The (001) surface of Zn2Te3O8 in C2/c (17.3 Å film) was studied in DFT-PBEsol, where its surface electron affinity equals 2.59 eV.
A 2D form of trigonal WSSe in #156 (3 layers thick) was studied in MS2 (remark: doubtful), where its surface electron affinity equals 4.01 eV.
Within PBE+D3(BJ), the (110) face of zinc-blende gallium(III) phosphide (slab thickness = 15.4 Å) is found to have a surface electron affinity of 4.13 eV. In the lab, it shows a surface electron affinity of 3.74 eV ((110) face, photoemission ionisation energy less the band gap).
A 2D form of monoclinic ordered HfS₁.₅Se₀.₅ in #8 (3 layers thick) was studied in DFT (LDA) (remark: doubtful), where its surface electron affinity equals 5.46 eV.
Within DFT (LDA), a 2D form of tetragonal lead monoxide (5 layers thick) is found to have a surface electron affinity of 2.97 eV.
The (010) face of monoclinic ordered In₀.₂₅Ga₀.₂₅Al₀.₅P in #8 (slab thickness = 9.8 Å) was studied in LAK, where its surface electron affinity equals 4.26 eV.
The (010) face of monoclinic ordered Mg₀.₂₅Zn₀.₇₅O in #8 (slab thickness = 8.1 Å) was studied in DFT (LDA), where its surface electron affinity equals 4.32 eV.
Within rVV10, a 2D form of rhombohedral GeBi₂Te₄ in #166 (2 layers thick) is found to have a surface electron affinity of 4.34 eV.
The (10-10) face of hexagonal lithium iodide (LiI) in #186 (slab thickness = 15.8 Å) was studied in TPSS, where its surface electron affinity equals 1.97 eV. In the lab, LiI (Fm-3m) shows a surface electron affinity of 1.4 eV.
Within BLYP, the (001) face of orthorhombic YSc₂N₃ in #63 (slab thickness = 11.7 Å) is found to have a surface electron affinity of 2.80 eV.
Within r2SCAN+D3(BJ)-ATM, a 2D form of monoclinic NbMoReS₆ in #8 (3 layers thick) (remark: doubtful) is found to have a surface electron affinity of 4.67 eV.
The (100) surface of Zn5S4Te in I-4m2 (6.0 Å film) was studied in DFT-PBE, where its surface electron affinity equals 3.71 eV.
A 2D form of indium(II) telluride (InTe) was studied in PBE0@PBE, where its electron affinity equals 3.08 eV.
A 2D form of ordered Hf₀.₅Zr₀.₅Se₂ (+3% uniaxial strain along the shortest lattice vector) was studied in DFT (r2SCAN), where its electron affinity equals 5.07 eV.
A sheet of HfS3 in P21/m (1 layer) was studied in optB86b-vdW, where its surface electron affinity equals 4.99 eV.
Within revPBE+D3, a 2D form of rhombohedral antimony tritelluride (Sb₂Te₃) in #166 (3 layers thick) is found to have a surface electron affinity of 4.29 eV.
A 2D form of SnSb₂Te₄ was studied in HSE06@PBE, where its electron affinity equals 3.98 eV.
The (11-20) face of trigonal YScAlN₃ in #156 (slab thickness = 6.4 Å) was studied in DFT-PBE, where its surface electron affinity equals 1.72 eV.
The (111) face of diamond cubic elemental silicon in #227 (slab thickness 9.5 Å, H-passivated) was studied in DFT (r2SCAN), where its surface electron affinity equals 3.63 eV.
Within DFT (r2SCAN), a 2D form of ordered InSe₀.₅S₀.₅ (biaxial strain ε∥ = +0.5%) (remark: doubtful) is found to have an electron affinity of 4.43 eV.
Within SCAN, the (110) surface of zinc-blende ZnSe in F-43m (10.0 Å film) is found to have a surface electron affinity of 3.63 eV. When it is measured, the surface electron affinity is 4.12 eV ((110) face, photoemission ionisation energy minus band gap).
Within DFT-PBEsol, the (010) face of arsenopyrite (iron sulfarsenide) (slab thickness = 5.6 Å) (remark: doubtful) is found to have a surface electron affinity of 4.75 eV.
Within optB88-vdW, a 2D form of WSeTe (bilayer, 180° twist, Te on top of Se) (remark: doubtful) is found to have an electron affinity of 4.83 eV.
Within DFT-PBE, the (11-20) surface of hexagonal CsMgCl3 in P63/mmc (11.2 Å film) is found to have a surface electron affinity of 2.19 eV.